optB86b-vdW run on platinum diarsenide (PtAs₂) (Pa3̄, No. 205) finished: bulk modulus K = 144 GPa [observed: bulk modulus = 224 GPa (cubic pyrite, powder, synchrotron X-ray diffraction in diamond anvil cell)]
r²SCAN with HSE06 band edges run on magnesium oxide (MgO), Ti interstitial defect (remark: further charges may be stable) finished: (+1/0) donor level above the valence band = 6.11 eV, donor ionization energy (+1/0) = 0.44 eV
r²SCAN run on MgHf₃Ir₄ (R3̄m, No. 166) finished: d ln μ/d ln V of the magnetic moment μ = 4.59, bulk modulus −V(∂P/∂V) = 201 GPa
r²SCAN+rVV10 run on film of MoC(101̄0) on TeO₂(101) finished: minimum distance across the interface d_min = 1.29 Å, interfacial dipole = 0.39 eV
r²SCAN run on La₄Co₂Cd₃ (P2/m, No. 10) finished: N_5d(E_F) of La in states/(eV·La atom) = 0.87, N_4f(E_F) of La in states/(eV·La atom) = 0.11, N_3d(E_F) of Co in states/(eV·Co atom) = 0.51, N_4d(E_F) of Cd in states/(eV·Cd atom) = 0.010
r²SCAN run on magnesium scandium sulfide thiospinel finished: lattice vibrational free energy at 50 K = 43 meV atom⁻¹, lattice vibrational free energy at 100 K = 41 meV atom⁻¹, lattice vibrational free energy at 200 K = 29 meV atom⁻¹, lattice vibrational free energy at 298 K = 6 meV atom⁻¹, lattice vibrational free energy at 600 K = -102 meV atom⁻¹, lattice vibrational free energy at 1000 K = -305 meV atom⁻¹
r²SCAN+rVV10 run on CaLaAgSe2S (Cmcm) finished: V_zz at the La nucleus = 2.93 ×10²¹ V/m², La quadrupolar asymmetry parameter η_Q = 0.00, La quadrupolar coupling magnitude = 14.6 MHz, frequency of the uppermost La NQR line = 3.13 MHz, V_zz at the Se nucleus = 12.2 ×10²¹ V/m², Se quadrupolar asymmetry parameter η_Q = 0.09
rev-vdW-DF2 run on InGa3AlP5 (R3m) (remark: doubtful: it includes the strain energy of another functional's geometry) finished: E_form = -0.39 eV per atom
rVV10 run on GaSF (P3m1, No. 156), sheet, number of layers: 2 finished: cleaving energy = 0.83 J m-2
r²SCAN+U run on TmFe₂O₄ (C2/m, No. 12) finished: modulus of rigidity (G) = 63.6 GPa, Young's modulus = 169 GPa, negative ratio of transverse to axial strain = 0.33, density = 6.64 g/cc, bulk modulus −V(∂P/∂V) = 167 GPa, universal anisotropy index (5G_V/G_R + K_V/K_R − 6) = 0.21
r²SCAN run on Cu₂ZnSnTe₃Se (Cm, No. 8) finished: density = 5.90 g/cc, E_coh per atom = 3.05 eV per atom
r²SCAN run on TaV2P (Cmcm) (remark: metallic, and in good metals electrons carry most of the heat) finished: bulk/shear modulus ratio = 1.89, longitudinal sound velocity = 6.43 km/s, sound velocity v_T (shear mode) = 3.58 km/s, average sound velocity = 3.99 km/s, θ_D = 494 K, minimum lattice thermal conductivity = 1.3 W/(m K)
r²SCAN run on ZrO2 (Pnma) finished: electron effective mass = 1.20 m0
r²SCAN run on Ca3SiO4Cl2 (P21/c) finished: ΔE_hull = 0.0 meV atom⁻¹, E_coh per atom = 5.65 eV per atom, density = 2.73 g/cc
r²SCAN+rVV10 run on Cs₂ZrSe₃ (Cmcm, No. 63) finished: bulk/shear modulus ratio = 2.41, longitudinal sound velocity = 2.84 km/s, sound velocity v_T (shear mode) = 1.47 km/s, average sound velocity = 1.64 km/s, θ_D = 147 K, minimum lattice thermal conductivity = 0.29 W/(m K)
HSE run on Al₂₅Hf₁₂.₅O₆₂.₅ glass (at.%), Ir-on-Al substitution, ⟨…⟩ over sites (remark: this method failed its lab check; a learned potential made the glass) finished: (-1/-2) double acceptor level above the valence band = 3.83 eV, (-1/-2) double acceptor level below the conduction band = 1.90 eV, (0/-2) transition level above the valence band = 3.64 eV, (0/-2) transition level below the conduction band = 2.09 eV